Measured properties

## Fe2RuGe (alloy, disordered inverse Heusler (XA, Hg2CuTi type), F-43m, Z = 4, 300 K, powder XRD)
Lab-measured results
cell volume V: 202.4 Å³, or 12.65 Å³ per atom

## Ca5P12Ir19 (P-62m, Z = 1, diffraction)
Lab-measured results
cell volume V: 541.7 Å³, or 15.05 Å³ per atom

## Ta2Si (CuAl2 type, I4/mcm, Z = 4)
Lab-measured results
cell volume V: 191.1 Å³, or 15.92 Å³ per atom

## MgCr2O4 (Fd-3m, 56 atoms per cell, X-ray powder diffraction)
Lab-measured results
cell volume V: 577.5 Å³, or 10.31 Å³ per atom